In the lab, Cu3Sn (Pmmn) shows a bulk modulus of 113.8 GPa (ultrasonic pulse-echo). Cu3Sn (space group P63/mmc) was studied in r²SCAN, where its K_0 equals 124 GPa. In2Ga2As3Sb (space group Fmm2) was studied in GGA-PBEsol, where its K_0 equals 57 GPa. kotulskite (palladium monotelluride) was studied in r²SCAN, where its K_0 equals 105 GPa. C14H32I4P2Se2 (space group P-1) was studied in r2SCAN+rVV10, where its K_0 equals 11 GPa. Within r²SCAN, GaZnHf (space group P6_3/mmc) is found to have a K_0 of 129 GPa. K2(H6TeO6)(NO3)2·2H2O (space group P2_1/c) was studied in r²SCAN, where its K_0 equals 24 GPa. KGaH4 (potassium gallium hydride) (space group Pnma) was studied in r²SCAN, where its K_0 equals 13 GPa. In3Rh2Ru (space group I4/mmm) (I4/mmm order with 67% unlike pairs) was studied in PET-MAD-S 1.6 (machine-learned potential), where its K_0 equals 148 GPa.